DFT results

Within G0W0 with spin-orbit coupling, triclinic Cd8Hg3S12Sn (P1, triclinic) is found to have a calculated energy gap of 1.33 eV.

orthorhombic Cu3PtRh2 (Amm2, orthorhombic) was studied in r2SCAN+SOC, where its DOS within ~0.2 eV of EF equals 1.081 states/eV per atom.

LiBaGaF6 (P312) was studied in HSE06, where its calculated energy gap equals 8.68 eV.

cubic MgTe (magnesium telluride) (F-43m, cubic) (ε_biax = +0.8% in the (001) plane) was studied in PET-OMat-S (machine-learned potential), where its V/N equals 34.7 Å³ per atom. In the lab, unstrained MgTe (P63mc) shows a volume of 32.42 Å³/atom (diffraction).

melt-quenched amorphous Si0.7B0.3O0.868N0.655 was studied in r2SCAN+rVV10 (remark: a learned potential made the glass), where its electronic dielectric constant equals 2.91 and its εs equals 5.52.

Within r2SCAN+rVV10, orthorhombic AgAsPtS2 (Cmc21, orthorhombic) is found to have a shear modulus of 22 GPa and a tensile modulus of 63 GPa.

Fm-3m Au(111) on P42/nmc HfO2(001) was studied in r2SCAN+rVV10, where its shortest nearest-neighbour distance across the interface equals 2.36 Å and its interfacial dipole equals 0.157 eV.

Within r2SCAN+rVV10, C7H15F6N2O2P (P21) is found to have an electron occupation of the 2p subshell per carbon atom of 2.7, a DOS-weighted average of E − E_VBM over occupied C 2p states of -5.14 eV, an electron occupation of the 1s subshell per hydrogen atom of 0.6, a DOS-weighted average of E − E_VBM over occupied H 1s states of -5.20 eV, an electron occupation of the 3p subshell per phosphorus atom of 0.8 and a DOS-weighted average of E − E_VBM over occupied P 3p states of -7.66 eV.

Within HSE06, the (110) face of tetragonal Ni2PdZn3 (P4/mmm, tetragonal) (slab thickness = 5.9 Å) (remark: doubtful) is found to have an electron work function of 4.38 eV.

monoclinic Cr2Ni6Pd (C2/m, monoclinic) was studied in r2SCAN, where its magnetic moment per atom equals 0.00 Bohr magnetons per atom.

Within r2SCAN, trigonal Au2CuPt3 (P-3m1, trigonal) (remark: metallic, and in good metals electrons carry most of the heat) is found to have a bulk-to-shear modulus ratio of 3.99, a speed of longitudinal sound waves of 3.88 km s⁻¹, a transverse wave speed cT of 1.68 km s⁻¹, an average sound speed v_avg of 1.90 km s⁻¹, a Debye characteristic temperature of 227 K and a glass limit of κ_lat of 0.65 W m-1 K-1.

Within HSE06 with spin–orbit coupling, Ge3TeSe2 (P21/m) is found to have a Seebeck coefficient along the maximum-conductivity direction at zero doping and T = 300 K of -486 μV K⁻¹, a Seebeck coefficient along the maximum-conductivity direction at zero doping and T = 600 K of -230 μV K⁻¹, a Seebeck coefficient along the maximum-conductivity direction at zero doping and T = 900 K of -135 μV K⁻¹, a thermoelectric power of the undoped crystal along its second-best conducting axis at 300 K of -170 μV K⁻¹ and a thermoelectric power of the undoped crystal along its second-best conducting axis at 600 K of -100 μV K⁻¹.

Within r2SCAN+rVV10, orthorhombic Au2Cs2Te4V (C222, orthorhombic) is found to have an electric field gradient (EFG) Vzz at cesium nuclei of -4.20 ×10²¹ V/m², a Cs-site field-gradient asymmetry parameter of 0.34, a magnitude of CQ(Cs) of 0.348 MHz, a highest-frequency Cs NQR line of 0.074 MHz, an electric field gradient (EFG) Vzz at vanadium nuclei of 1.62 ×10²¹ V/m² and a V-site field-gradient asymmetry parameter of 0.18.

orthorhombic GeMnY (Pnma, orthorhombic) was studied in r2SCAN, where its electron occupation of the 4p subshell per germanium atom equals 3.5 and its germanium 4p band centre (filled states only, Fermi level at zero) equals -2.75 eV.

CaPd4Zn2In (R-3m) was studied in r2SCAN, where its ωp equals 6.10 eV, its root-mean-square Fermi velocity equals 7.53 ×10⁵ m/s, its product of resistivity and mean free path equals 10.3 ×10⁻¹⁶ Ω m², its lowest Drude plasma frequency equals 5.35 eV, its largest principal plasma frequency equals 6.44 eV and its ρλ along the most favorable axis equals 9.42 ×10⁻¹⁶ Ω m².

Within r2SCAN+rVV10, orthorhombic Au2BaSe4V (I222, orthorhombic) is found to have a phonon free energy at 50 K of 21 meV atom⁻¹, a phonon free energy at 100 K of 12 meV atom⁻¹, a phonon free energy at 200 K of -19 meV atom⁻¹, a phonon free energy at 298 K of -62 meV atom⁻¹, a phonon free energy at 600 K of -236 meV atom⁻¹ and a phonon free energy at 1000 K of -526 meV atom⁻¹.

Within r2SCAN+U, rhombohedral CuFe4La3O15Sr2 (R-3m, rhombohedral) is found to have a magnetisation μ0M of 0.64 T and a spin polarization at the Fermi level of 100 %.

The (105) surface of Sr2Cu6As5 (I4/mmm) was studied in r2SCAN, where its electron work function equals 4.33 eV.

Within r2SCAN, AgZn5Al2 (Pbam) is found to have an electric field gradient (EFG) Vzz at silver nuclei of -2.62 ×10²¹ V/m², an Ag-site field-gradient asymmetry parameter of 0.23, an electric field gradient (EFG) Vzz at aluminum nuclei of -0.74 ×10²¹ V/m², an Al-site field-gradient asymmetry parameter of 0.87, a magnitude of CQ(Al) of 2.64 MHz and a highest-frequency Al NQR line of 0.712 MHz.

Within r2SCAN+rVV10, monoclinic Ag2Ba2HfSe5 (C2/m, monoclinic) is found to have an energy above hull (E_hull) of 30 meV atom⁻¹, an energy of cohesion of 4.56 eV/atom, a density of 6.71 g/cm³ and a spin-orbit-corrected formation energy per atom of -1.463 eV/atom.

orthorhombic Co2PSn (Pmmn, orthorhombic) was studied in r2SCAN, where its interband imaginary permittivity ε″ at 0.5 eV equals 18, its interband imaginary permittivity ε″ at 0.75 eV equals 28, its interband imaginary permittivity ε″ at 1 eV equals 33, its interband imaginary permittivity ε″ at 1.25 eV equals 28, its interband imaginary permittivity ε″ at 1.5 eV equals 25 and its interband imaginary permittivity ε″ at 2 eV equals 16.

A defect pair of substitutional Mg on the Zn site and an In-site vacancy in monoclinic InGaZnO4 (IGZO) (P2/m, monoclinic) (ordered mixed crystal) was studied in r2SCAN (remark: Mg_Zn–v_In(-3) can rearrange into a lower defect; Mg_Zn–v_In can rearrange into a lower defect), where its minimum energy found with respect to the nearest pair for charge -3 and defect–defect distance 4.85 Å equals -0.02 eV and its minimum energy found with respect to the nearest pair for charge -3 and defect–defect distance 4.86 Å equals -0.01 eV.

orthorhombic Au6Bi5 (Cmmm, orthorhombic) was studied in r2SCAN, where its ωp equals 6.13 eV, its root-mean-square Fermi velocity equals 9.34 ×10⁵ m/s, its product of resistivity and mean free path equals 12.9 ×10⁻¹⁶ Ω m², its lowest Drude plasma frequency equals 5.01 eV, its largest principal plasma frequency equals 6.87 eV and its ρλ along the most favorable axis equals 10.6 ×10⁻¹⁶ Ω m².

Within r2SCAN+rVV10, the Ti(10-10)–1L MoTe2 interface (remark: the sheet didn't stay whole) is found to have a work of adhesion W_adh for rigid separation of 2.10 J m-2, a vertical distance between the monolayer and the surface of 2.15 Å, a contact work function of 3.97 eV and a change in vacuum level upon adsorption of the 2D material of 0.376 eV.